At the EAM (force field) level, iron (Fe) (Im$\bar{3}$m) shows a shear modulus (Hill average) of 80.37 GPa, a Young's modulus (Hill average) of 207.7 GPa, an elastic constant C11 of 227.7 GPa, an elastic constant C12 of 135.7 GPa and an elastic constant C44 of 116.8 GPa. In the lab, it shows a shear modulus of 78 GPa (polycrystal, 300 K), a Young's modulus of 210 GPa (99% Fe), a C11 of 237 GPa (α, bcc, single crystal, 298 K), a C12 of 135 GPa (single crystal, 293 K) and a C44 of 114 GPa (single crystal, 300 K).
According to DFT-PBEsol, wurtzite InN (P63mc) (+4.5% biaxial strain in the (0001) plane) has a shear modulus (Hill average) of 52.36 GPa, a Young's modulus (Hill average) of 134.1 GPa, an elastic constant C11 of 180.3 GPa, an elastic constant C12 of 68.01 GPa, an elastic constant C13 of 70.79 GPa and an elastic constant C33 of 143.2 GPa. When InN (P63mc) is measured, the C11 is 225 GPa (film, grazing-incidence inelastic x-ray scattering), the C13 is 108 GPa (film, grazing-incidence inelastic x-ray scattering) and the C33 is 265 GPa (film, grazing-incidence inelastic x-ray scattering). When unstrained InN (wurtzite, P63mc) is measured, the C12 is 104 GPa (300 K).
At the PET-OMAD-S (machine-learned potential) level, InAl$_{2}$P$_{2}$As (I$\bar{4}$m2) shows a shear modulus (Hill average) of 34.41 GPa, a Young's modulus (Hill average) of 88.96 GPa, an elastic constant C11 of 127.1 GPa, an elastic constant C12 of 32.17 GPa, an elastic constant C13 of 55.89 GPa and an elastic constant C33 of 101.2 GPa.
According to DFT-PBE, CdCSe3 (R-3c) has a shear modulus (Hill average) of 11.09 GPa, a Young's modulus (Hill average) of 30.28 GPa, an elastic constant C11 of 68.69 GPa, an elastic constant C12 of 36.76 GPa and an elastic constant C13 of 26.70 GPa.
According to MACE-MPA-0 (machine-learned potential), LaBiAl$_{2}$O$_{6}$ (P4/mmm) has a shear modulus (Hill average) of 113.7 GPa, a Young's modulus (Hill average) of 286.1 GPa, an elastic constant C11 of 316.0 GPa, an elastic constant C12 of 137.1 GPa, an elastic constant C13 of 137.7 GPa and an elastic constant C33 of 316.4 GPa.
At the MACE-MPA-0 (machine-learned potential) level, LaInSc$_{2}$O$_{6}$ (R3) shows a shear modulus (Hill average) of 57.44 GPa, a Young's modulus (Hill average) of 149.2 GPa, an elastic constant C11 of 252.0 GPa, an elastic constant C12 of 115.1 GPa, an elastic constant C13 of 60.43 GPa and an elastic constant C33 of 171.8 GPa.
According to DFT-PBEsol, antifluorite Rb2Te (Fm-3m) (-3% uniaxial strain along [001]) has a shear modulus (Hill average) of 5.68 GPa, a Young's modulus (Hill average) of 14.95 GPa, an energy relative to the unstrained cell of 2.266 meV/atom, a uniaxial stress, positive in tension of -0.478 GPa and a Poisson's ratio (Hill average) of 0.315.
At the DFT-PBEsol level, GaBPSb (P3m1) (-4.5% [0001] uniaxial strain) shows a shear modulus (Hill average) of 64.60 GPa, a Young's modulus (Hill average) of 161.3 GPa, an elastic constant C11 of 199.2 GPa, an elastic constant C12 of 56.14 GPa and an elastic constant C13 of 43.85 GPa.
At the DFT-PBEsol level, ScInN$_{2}$ (P4/mmm) ([001], [110] shear strain component = +2.4%) shows a shear modulus (Hill average) of 121.0 GPa, a Young's modulus (Hill average) of 300.7 GPa, an energy relative to the unstrained cell of 2.780 meV/atom, a shear stress of 3.125 GPa and a Poisson's ratio (Hill average) of 0.243.
According to DFT-PBEsol, ScGaN$_{2}$ (P4/mmm) has a shear modulus (Hill average) of 141.6 GPa, a Young's modulus (Hill average) of 346.5 GPa, an elastic constant C11 of 428.9 GPa, an elastic constant C12 of 70.26 GPa, an elastic constant C13 of 134.2 GPa and an elastic constant C33 of 347.9 GPa.
At the PET-OMAD-S (machine-learned potential) level, PtK$_{2}$ (Fm$\bar{3}$m) shows a shear modulus (Hill average) of 13.87 GPa, a Young's modulus (Hill average) of 28.32 GPa, an elastic constant C11 of 31.46 GPa, an elastic constant C12 of -0.97 GPa, an elastic constant C44 of 12.50 GPa and a Poisson's ratio (Hill average) of 0.021.
At the DFT-PBEsol level, T2-MgAl$_{2}$C$_{2}$ (P$\bar{3}$m1) (ε$_{biax}$ = +1.6% in the (11$\bar{2}$0) plane) shows a shear modulus (Hill average) of 86.05 GPa, a Young's modulus (Hill average) of 210.0 GPa, an energy relative to the unstrained cell of 5.179 meV/atom, a mean in-plane stress, positive in tension of 4.618 GPa and a Poisson's ratio (Hill average) of 0.220.
According to DFT-PBE, NaCl-type calcium sulfide has a shear modulus (Hill average) of 39.26 GPa, a Young's modulus (Hill average) of 95.81 GPa, an elastic constant C11 of 123.6 GPa, an elastic constant C12 of 23.78 GPa and an elastic constant C44 of 33.41 GPa.
According to DFT-PBE, NaCl-type strontium sulfide has a shear modulus (Hill average) of 32.38 GPa, a Young's modulus (Hill average) of 79.50 GPa, an elastic constant C11 of 107.9 GPa, an elastic constant C12 of 19.06 GPa, an elastic constant C44 of 26.15 GPa and a Poisson's ratio (Hill average) of 0.228.
At the DFT-PBEsol level, AlBAs$_{2}$ (P$\bar{4}$m2) (-0.5% [100] uniaxial strain) shows a shear modulus (Hill average) of 62.04 GPa, a Young's modulus (Hill average) of 153.5 GPa, an energy relative to the unstrained cell of 0.247 meV/atom, a uniaxial stress, positive in tension of -0.841 GPa and a Poisson's ratio (Hill average) of 0.237.
At the PET-OMat-S (machine-learned potential) level, BaMg$_{2}$PbSb (Pmm2) shows a shear modulus (Hill average) of 15.55 GPa, a Young's modulus (Hill average) of 40.34 GPa, a highest zone-centre vibration of the computed cell of 239.8 cm⁻¹, a Poisson's ratio (Hill average) of 0.297, a longitudinal speed of sound in a polycrystal of 3.123 km/s and a transverse speed of sound in a polycrystal of 1.677 km/s.
At the PET-OMat-S (machine-learned potential) level, TiTaAl2 (Pmmm) shows a shear modulus (Hill average) of 63.11 GPa, a Young's modulus (Hill average) of 162.9 GPa, a Poisson's ratio (Hill average) of 0.290, a longitudinal speed of sound in a polycrystal of 5.477 km/s, a transverse speed of sound in a polycrystal of 2.977 km/s and an elastic Debye temperature of 388.5 K.
According to DFT-PBE, rock-salt BaSe (Fm-3m) has a shear modulus (Hill average) of 21.21 GPa, a Young's modulus (Hill average) of 53.19 GPa, an elastic constant C11 of 80.17 GPa, an elastic constant C12 of 13.91 GPa and an elastic constant C44 of 15.62 GPa.
At the DFT-PBEsol level, GaBP$_{2}$ (P$\bar{4}$m2) shows a shear modulus (Hill average) of 83.64 GPa, a Young's modulus (Hill average) of 202.7 GPa, an elastic constant C11 of 234.8 GPa, an elastic constant C12 of 34.52 GPa and an elastic constant C13 of 72.52 GPa.
At the PET-OMAD-S (machine-learned potential) level, hcp Sc (P63/mmc) shows a shear modulus (Hill average) of 25.23 GPa, a Young's modulus (Hill average) of 64.48 GPa, an elastic constant C11 of 81.87 GPa, an elastic constant C12 of 30.79 GPa, an elastic constant C13 of 32.78 GPa and an elastic constant C33 of 78.96 GPa. In experiments on it, the shear modulus is 29.1 GPa (α, close-packed hexagonal, 300 K), the Young's modulus is 75.5 GPa (hcp), the C11 is 95 GPa, the C12 is 39.7 GPa (single crystal), the C13 is 29.4 GPa (hcp, single crystal, 298 K) and the C33 is 107 GPa (295 K, measured values compiled by Hearmon).
At the SevenNet-l3i5 (machine-learned potential) level, Rb$_{2}$Cd$_{8}$AsP$_{5}$ (P2/m) shows a shear modulus (Hill average) of 15.65 GPa, a Young's modulus (Hill average) of 40.00 GPa, a highest zone-centre vibration of the computed cell of 270.8 cm⁻¹, an energy of mixing from RbCd4As3 and RbCd4P3 in the R-3m structure of -3.305 meV/atom, a Poisson's ratio (Hill average) of 0.278 and a longitudinal speed of sound in a polycrystal of 3.169 km/s.
At the PET-OMat-S (machine-learned potential) level, InBPSb (R3m) shows a shear modulus (Hill average) of 42.04 GPa, a Young's modulus (Hill average) of 104.6 GPa, an elastic constant C11 of 127.2 GPa, an elastic constant C12 of 34.62 GPa, an elastic constant C13 of 33.29 GPa and an elastic constant C33 of 158.2 GPa.
At the DFT-PBE level, L12 PdPt$_{3}$ shows a shear modulus (Hill average) of 65.19 GPa, a Young's modulus (Hill average) of 178.8 GPa, a highest zone-centre vibration of the computed cell of 199.7 cm⁻¹, an energy of mixing from Pd and Pt in the Fm-3m structure of -16.27 meV/atom, a Poisson's ratio (Hill average) of 0.371 and a longitudinal speed of sound in a polycrystal of 4.152 km/s.
According to PET-OMAD-S (machine-learned potential), xenotime yttrium phosphate has a shear modulus (Hill average) of 65.33 GPa, a Young's modulus (Hill average) of 170.1 GPa, an elastic constant C11 of 262.3 GPa, an elastic constant C12 of 32.80 GPa, an elastic constant C13 of 94.14 GPa and an elastic constant C33 of 356.9 GPa.